{"formula": "Ta2CrRu", "sg": "Fm-3m", "xc": "r²SCAN", "lowest zone-center optical phonon frequency (negative if imaginary) [cm^-1]": 168.3, "average linear thermal expansion coefficient at 300 K [10⁻⁶/K]": 5.459, "Gruneisen gamma at 300 K": 1.667, "constant-pressure heat capacity (Cp) at 300 K [J/(mol K)]": 94.08, "S at 298.15 K [J/(mol K)]": 119.44}
{"formula": "hexagonal close-packed Sr", "xc": "LDA", "lowest zone-center optical phonon frequency (negative if imaginary) [cm^-1]": 39.62, "average linear thermal expansion coefficient at 300 K [10⁻⁶/K]": 21.02, "in-plane (⊥ c) coefficient of linear thermal expansion at 300 K [10⁻⁶/K]": 21.95, "c-axis coefficient of thermal expansion (CTE) at 300 K [10⁻⁶/K]": 19.17, "Gruneisen gamma at 300 K": 0.958, "constant-pressure heat capacity (Cp) at 300 K [J/(mol K)]": 26.08, "observed": "Sr (Fm-3m): linear thermal expansion coefficient 22.5 10⁻⁶/K (298 K), linear thermal expansion coefficient 22.5 10⁻⁶/K (298 K, CRC Handbook value), Grüneisen parameter 1; Sr (fcc, Fm-3m): heat capacity 25.1 J/(mol K)"}
{"formula": "PtPd₃", "sg": "Cmmm, #65", "xc": "r²SCAN", "lowest zone-center optical phonon frequency (negative if imaginary) [cm^-1]": 101.6, "average linear thermal expansion coefficient at 300 K [10⁻⁶/K]": 10.82, "Gruneisen gamma at 300 K": 2.439, "constant-pressure heat capacity (Cp) at 300 K [J/(mol K)]": 103.00, "S at 298.15 K [J/(mol K)]": 152.48}
{"formula": "TiWN₂", "sg": "Pmm2, #25", "xc": "r²SCAN", "lowest zone-center optical phonon frequency (negative if imaginary) [cm^-1]": 244.4, "average linear thermal expansion coefficient at 300 K [10⁻⁶/K]": 4.441, "Gruneisen gamma at 300 K": 1.559, "constant-pressure heat capacity (Cp) at 300 K [J/(mol K)]": 70.96, "S at 298.15 K [J/(mol K)]": 56.08}